[LDA] 3R-copper indium oxide, at 3 GPa: volume per atom = 13.0 Å3/atom; vs measured: CuInO2 (R-3m) at ambient pressure: volume 13.60 Å³/atom (diffraction)
[rev-vdW-DF2] MoTe3SeI in P-1: volume per atom = 31.9 Å3/atom
[r2SCAN+rVV10] potassium tantalum sulfide (KTaS3) in Cmcm: volume per atom = 26.3 Å3/atom
[HSE] thallium silver aluminum fluoride (Tl2AgAlF6) in Fm-3m: volume per atom = 15.9 Å3/atom
[r2SCAN+rVV10] Cs3KHBr5 in P63/m: volume per atom = 34.5 Å3/atom
[Stillinger-Weber (force field)] ordered Cd0.5Zn0.5S in P-4m2, at 2 GPa: volume per atom = 21.6 Å3/atom
[r2SCAN+rVV10] NaBeP in P4/nmm: volume per atom = 15.6 Å3/atom
[r²SCAN] sodium vanadium molybdenum oxide (NaVMoO6) in P3: volume per atom = 12.4 Å3/atom